First-principles data

Mn2GaV2Se8 [Imm2] / r²SCAN / energy above the ground-state hull: 6 meV/atom / atomization energy per atom: 3.82 eV atom⁻¹ / electronic density of states at the Fermi level N(EF): 0.24 per eV per atom / unrenormalised electronic heat capacity coefficient: 7.3 mJ/(mol K²) / density: 5.30 g/cc
VRhAs [P-62m] / r²SCAN / energy above the ground-state hull: 32 meV/atom / atomization energy per atom: 4.91 eV atom⁻¹ / electronic density of states at the Fermi level N(EF): 0.15 per eV per atom / unrenormalised electronic heat capacity coefficient: 1.08 mJ/(mol K²) / density: 8.60 g/cc
SrMg9In3 [C2/m] / r²SCAN / energy above the ground-state hull: 32 meV/atom / atomization energy per atom: 2.02 eV atom⁻¹ / electronic density of states at the Fermi level N(EF): 0.36 per eV per atom / unrenormalised electronic heat capacity coefficient: 10.9 mJ/(mol K²) / density: 3.40 g/cc
ScZn11Al [C2/m] / r²SCAN / energy above the ground-state hull: 11 meV/atom / atomization energy per atom: 1.98 eV atom⁻¹ / electronic density of states at the Fermi level N(EF): 0.23 per eV per atom / unrenormalised electronic heat capacity coefficient: 7.0 mJ/(mol K²) / density: 6.79 g/cc
ScPdAgZn [F-43m] / r²SCAN / energy above the ground-state hull: 62 meV/atom / atomization energy per atom: 3.61 eV atom⁻¹ / electronic density of states at the Fermi level N(EF): 0.50 per eV per atom / unrenormalised electronic heat capacity coefficient: 4.68 mJ/(mol K²) / density: 8.14 g/cc
Lu7Ni2Te2 [Imm2] / r²SCAN / energy above the ground-state hull: 0.0 meV/atom / atomization energy per atom: 4.72 eV atom⁻¹ / electronic density of states at the Fermi level N(EF): 0.69 per eV per atom / unrenormalised electronic heat capacity coefficient: 18.0 mJ/(mol K²) / density: 9.91 g/cc / energy of formation including the spin-orbit interaction: -0.703 eV atom⁻¹
Co2NiSb6 [P-31m] / r²SCAN / energy above the ground-state hull: 107 meV/atom / atomization energy per atom: 3.32 eV atom⁻¹ / electronic density of states at the Fermi level N(EF): 0.48 per eV per atom / unrenormalised electronic heat capacity coefficient: 10.08 mJ/(mol K²) / density: 8.05 g/cc / energy of formation including the spin-orbit interaction: -0.052 eV atom⁻¹
Y8ZnAs3Te4 [R-3m] / r2SCAN+rVV10 / energy above the ground-state hull: 29 meV/atom / atomization energy per atom: 5.04 eV atom⁻¹ / electronic density of states at the Fermi level N(EF): 0.22 per eV per atom / unrenormalised electronic heat capacity coefficient: 8.3 mJ/(mol K²) / density: 5.85 g/cc / energy of formation including the spin-orbit interaction: -1.557 eV atom⁻¹
Sr2NiPt3Ga4 [P-4m2] / r²SCAN / energy above the ground-state hull: 12 meV/atom / atomization energy per atom: 4.48 eV atom⁻¹ / electronic density of states at the Fermi level N(EF): 0.51 per eV per atom / unrenormalised electronic heat capacity coefficient: 12.0 mJ/(mol K²) / density: 9.44 g/cc / energy of formation including the spin-orbit interaction: -0.795 eV atom⁻¹
Ru4Al3Ge [Pmmm] / r²SCAN / energy above the ground-state hull: 1 meV/atom / atomization energy per atom: 5.61 eV atom⁻¹ / electronic density of states at the Fermi level N(EF): 0.67 per eV per atom / unrenormalised electronic heat capacity coefficient: 12.64 mJ/(mol K²) / density: 8.72 g/cc
MgAg4Sb [C2/m] / r²SCAN / energy above the ground-state hull: 123 meV/atom / atomization energy per atom: 2.64 eV atom⁻¹ / electronic density of states at the Fermi level N(EF): 0.25 per eV per atom / unrenormalised electronic heat capacity coefficient: 3.48 mJ/(mol K²) / density: 8.40 g/cc / energy of formation including the spin-orbit interaction: -0.019 eV atom⁻¹
Ti4AsN3 [P6_3/mmc] / r²SCAN / energy above the ground-state hull: 69 meV/atom / atomization energy per atom: 6.15 eV atom⁻¹ / electronic density of states at the Fermi level N(EF): 0.31 per eV per atom / unrenormalised electronic heat capacity coefficient: 5.92 mJ/(mol K²) / density: 5.79 g/cc
HfNbP [Pnma] / r²SCAN / energy above the ground-state hull: 0.0 meV/atom / atomization energy per atom: 6.52 eV atom⁻¹ / electronic density of states at the Fermi level N(EF): 0.45 per eV per atom / unrenormalised electronic heat capacity coefficient: 3.18 mJ/(mol K²) / density: 10 g/cc / energy of formation including the spin-orbit interaction: -1.130 eV atom⁻¹
ordered Zr0.2Ti0.8Rh [P4/mmm] / r²SCAN / energy above the ground-state hull: 35 meV/atom / atomization energy per atom: 5.97 eV atom⁻¹ / electronic density of states at the Fermi level N(EF): 0.96 per eV per atom / unrenormalised electronic heat capacity coefficient: 4.54 mJ/(mol K²) / density: 8.64 g/cc
Ti2WPd [P4/mmm] / r²SCAN / energy above the ground-state hull: 0.0 meV/atom / atomization energy per atom: 5.71 eV atom⁻¹ / electronic density of states at the Fermi level N(EF): 0.63 per eV per atom / unrenormalised electronic heat capacity coefficient: 5.96 mJ/(mol K²) / density: 10.2 g/cc / energy of formation including the spin-orbit interaction: -0.341 eV atom⁻¹
Bi2Ir2O7 [Fd-3m] / r²SCAN / energy above the ground-state hull: 0.0 meV/atom / atomization energy per atom: 4.63 eV atom⁻¹ / electronic density of states at the Fermi level N(EF): 0.37 per eV per atom / unrenormalised electronic heat capacity coefficient: 9.5 mJ/(mol K²) / density: 11.01 g/cc / energy of formation including the spin-orbit interaction: -1.048 eV atom⁻¹; vs experiment: Sommerfeld coefficient = 15.9 mJ/(mol K²) (in zero field, from 0.05 to 4 K, from the heat capacity, on a single crystal)
YFe6Sn6 [Immm] / r²SCAN / energy above the ground-state hull: 70 meV/atom / atomization energy per atom: 4.05 eV atom⁻¹ / electronic density of states at the Fermi level N(EF): 0.38 per eV per atom / unrenormalised electronic heat capacity coefficient: 11.6 mJ/(mol K²) / density: 8.29 g/cc / energy of formation including the spin-orbit interaction: -0.077 eV atom⁻¹
LaY2Al2 [P4/mbm] / r²SCAN / energy above the ground-state hull: 71 meV/atom / atomization energy per atom: 4.19 eV atom⁻¹ / electronic density of states at the Fermi level N(EF): 0.85 per eV per atom / unrenormalised electronic heat capacity coefficient: 10.00 mJ/(mol K²) / density: 4.52 g/cc
YScB4 [P6/mmm] / r²SCAN / energy above the ground-state hull: 14 meV/atom / atomization energy per atom: 6.24 eV atom⁻¹ / electronic density of states at the Fermi level N(EF): 0.29 per eV per atom / unrenormalised electronic heat capacity coefficient: 4.08 mJ/(mol K²) / density: 4.43 g/cc
NdMn6Sn6 [Immm] / r²SCAN / energy above the ground-state hull: 11 meV/atom / electronic density of states at the Fermi level N(EF): 0.60 per eV per atom / unrenormalised electronic heat capacity coefficient: 18.5 mJ/(mol K²) / density: 7.61 g/cc / μ_net without 4f moments: 2.24 μB per formula unit / energy of formation including the spin-orbit interaction: -0.193 eV atom⁻¹
K3Ag2PdBr9 [P-3m1] / r2SCAN+rVV10 / energy above the ground-state hull: 22 meV/atom / atomization energy per atom: 2.82 eV atom⁻¹ / electronic density of states at the Fermi level N(EF): 0.21 per eV per atom / unrenormalised electronic heat capacity coefficient: 7.5 mJ/(mol K²) / density: 4.39 g/cc
YRhB4 [I4/mmm] / r²SCAN / energy above the ground-state hull: 0.0 meV/atom / atomization energy per atom: 6.40 eV atom⁻¹ / electronic density of states at the Fermi level N(EF): 0.17 per eV per atom / unrenormalised electronic heat capacity coefficient: 2.40 mJ/(mol K²) / density: 6.00 g/cc
TaPt6Zn [P4/mmm] / r²SCAN / energy above the ground-state hull: 0.0 meV/atom / atomization energy per atom: 6.08 eV atom⁻¹ / electronic density of states at the Fermi level N(EF): 0.49 per eV per atom / unrenormalised electronic heat capacity coefficient: 9.28 mJ/(mol K²) / density: 19.36 g/cc / energy of formation including the spin-orbit interaction: -0.618 eV atom⁻¹
CrMn3Pd12 [P4/mmm] / r²SCAN / energy above the ground-state hull: 8 meV/atom / atomization energy per atom: 4.20 eV atom⁻¹ / electronic density of states at the Fermi level N(EF): 0.89 per eV per atom / unrenormalised electronic heat capacity coefficient: 33.8 mJ/(mol K²) / density: 10.44 g/cc